Computed values

1. monoclinic YCo3OsB4 [No. 7]: r2SCAN largest atomic moment 0.87 μB, magnetisation 0.23 T, size of the spin polarisation at Fermi level 40 %, lead of parallel spins over the best other order 8 meV per magnetic atom
2. Li3Fe3Te2O12 [P1]: r2SCAN density 4.99 g/cm³, energy above competing phases 23 meV/atom, cohesive energy 4.47 eV/atom
3. Ta [Im-3m]: r2SCAN density of states within about 0.2 eV of the Fermi level 1.252 states/eV per atom, mean Fermi velocity 6.193 10⁵ m/s, Drude plasma energy (mean over directions) 8.868 eV, resistivity times mean free path, ρλ (mean over directions) 4.319 10⁻¹⁶ Ω m² [experimental value: plasma energy = 7.2 eV (295 K, Drude fit)]
4. delafossite AuAlO2 [No. 166]: G0W0 with spin-orbit coupling theoretical band gap 1.72 eV
5. (11-20)-oriented indium(III) nitride surface, 7.0-Å-thick slab: LDA surface electron affinity 5.13 eV [experimental value: InN (P63mc): surface electron affinity = 5.8 eV (approximate)]
6. BiAsO4 [I41/a]: HSE06 theoretical band gap 4.29 eV
7. tetragonal NbZnSb [No. 129]: PBEsol, at 300 K with vibrations volume at 300 K with vibrations by PBEsol 18.94 Å³ per atom
8. tetragonal GdMg4Au4 [No. 139]: r2SCAN largest atomic moment 7.14 μB, magnetisation 0.00 T, size of the spin polarisation at Fermi level 0.0 %, lead of parallel spins over the best other order -1 meV per magnetic atom
9. cubic calcium fluoride [No. 225], (111)-plane biaxial strain: +1%: PBE+D3 hole mass (harmonic mean over directions) 2.042 m_e, energy relative to the unstrained cell 1.042 meV/atom, mean in-plane stress, positive in tension 1.172 GPa
10. trigonal LuAgTe2 [No. 156], temperature: 300, bands: hse06, carriers: electrons, doping: 19: AMSET (r²SCAN's bands fitted to HSE06's, with spin-orbit coupling) mobility of electrons at 300 K by AMSET along the second-best axis 48 cm²/(V s), share of polar phonons in the pure crystal's scattering of electrons at 300 K 90 %, rate at which polar phonons scatter electrons in the pure crystal at 300 K 88.0 per ps, conductivity with 10¹⁹ electrons per cm³ at 300 K by AMSET 80 S/cm, Seebeck coefficient with 10¹⁹ electrons per cm³ at 300 K by AMSET -431 μV/K
11. cubic Zn2C [No. 225]: PBEsol volume 11.2 Å³ per atom
12. tetragonal B2AsSb [No. 115], 8 GPa: PET-OMat-S (machine-learned potential) mean lattice thermal conductivity at 300 K 307.4 W/(m K), lattice thermal conductivity across the c axis at 300 K 346.1 W/(m K), lattice thermal conductivity along the c axis at 300 K 229.9 W/(m K), mean lattice thermal conductivity at 300 K with a single isotope of each element 381.3 W/(m K)
13. ZrCuSiAs-type LaMnAsO, double counting: following, kelvin: 600: PBEsol+DMFT at 600 K, paramagnetic paramagnet's gap by DMFT 0.9 eV, paramagnet's largest lasting local moment along one axis by DMFT 4.5 μB, largest instantaneous local moment along one axis by DMFT 4.56 μB [experimental value: LaMnAsO (ZrCuSiAs type, P4/nmm): band gap = 1.1 eV (approximate value)]
14. KFe(CN2)2 [I-42d]: r2SCAN largest atomic moment 3.52 μB, magnetisation 0.00 T, lead of parallel spins over the best other order -196 meV per magnetic atom
15. trigonal InAl2As3 [No. 156], lattice fixed to that of GaAl2As3: PBE theoretical smallest direct gap 1.069 eV
16. cubic K2LiAlF6 [No. 225]: an optimally tuned hybrid theoretical band gap 13.82 eV
17. AlB2-type scandium diboride: r2SCAN resistivity from phonons at 300 K (in the basal plane) 8.451 μΩ cm, resistivity from phonons at 300 K (along c) 9.390 μΩ cm, electron-phonon coupling constant λ 0.319, electrons' mean free path at 300 K 13.48 nm [experimental value: resistivity = 55 μΩ cm]
18. orthorhombic BeZrO2S [No. 20]: PBE theoretical least direct gap 1.40 eV
19. rhombohedral Cs2TlAsO3 [No. 160], temperature: 300, carriers: holes, doping: 19: AMSET in r²SCAN with spin-orbit coupling mobility of holes at 300 K by AMSET 17 cm²/(V s), Seebeck coefficient with 10¹⁹ holes per cm³ at 300 K by AMSET 196 μV/K, peak power factor with holes at 300 K by AMSET 3.1 μW/(cm K²)
20. trigonal SbAsTe3 [No. 164], temperature: 300, doping: 18: r²SCAN's bands with HSE06's correction to the gap (without spin-orbit coupling) theoretical band gap of the bands used, negative for an overlap 0.50 eV
21. tetragonal TaNbMo [No. 107]: r2SCAN resistivity at 300 K 11.3 μΩ cm
22. trigonal U(BO3)2 [No. 164]: r²SCAN+rVV10 volume 13.8 Å³ per atom [experimental value: U(BO3)2 (C2): volume = 12.88 Å³/atom (296 K, diffraction)]
23. monoclinic YSnF7 [No. 11]: PBE net magnetic moment 0.00 μB per atom
24. hexagonal HfAs [No. 194]: isotropic Eliashberg theory in r²SCAN superconducting temperature by isotropic Eliashberg theory in r2SCAN 0.2 K